Computed values

Re4Os5B in P-6m2 / r2SCAN, at 300 K with vibrations / V(300 K) from r2SCAN with phonon contributions: 13.59 Å³ per atom
anatase HfO2 in I41/amd / r2SCAN, at 300 K with vibrations / V(300 K) from r2SCAN with phonon contributions: 14.08 Å³ per atom; vs experiment: HfO2 (P21/c): volume 11.53 Å³/atom (diffraction)
Y3AlN in Pm-3m / r2SCAN, at 300 K with vibrations / V(300 K) from r2SCAN with phonon contributions: 21.90 Å³ per atom
ordered LuI₀.₅Br₂.₅ in F222 / r2SCAN, at 300 K with vibrations / V(300 K) from r2SCAN with phonon contributions: 48.81 Å³ per atom